{"formula": "hexagonal Y2RuAl3", "sg": "P63/mmc, No. 194", "xc": "r2SCAN", "heat of formation [eV atom⁻¹]": -0.67}
{"formula": "monoclinic La5Lu3O12", "sg": "Pm, No. 6", "xc": "PBEsol", "heat of formation [eV atom⁻¹]": -3.38}
{"formula": "Sc3SiSe2", "sg": "Immm", "xc": "r2SCAN", "heat of formation [eV atom⁻¹]": -1.54}
{"formula": "orthorhombic Ca4RhCu3", "sg": "Pmm2, No. 25", "xc": "r2SCAN", "heat of formation [eV atom⁻¹]": -0.19}
{"formula": "BiTeI", "sg": "P3m1", "xc": "rVV10", "heat of formation [eV atom⁻¹]": -0.35, "observed": "formation enthalpy -82.58 kJ/mol (298 K, EMF data of Aliev and Babanly 2008)"}
{"formula": "monoclinic Na2Te5", "sg": "C2/m, No. 12", "xc": "HSE06", "heat of formation [eV atom⁻¹]": -0.44}
{"formula": "tetragonal YCdCu", "sg": "I4mm, No. 107", "xc": "LDA", "heat of formation [eV atom⁻¹]": -0.19}
{"formula": "tetragonal Sr2PtAuAl12", "sg": "I4/mmm, No. 139", "xc": "r2SCAN", "heat of formation [eV atom⁻¹]": -0.45}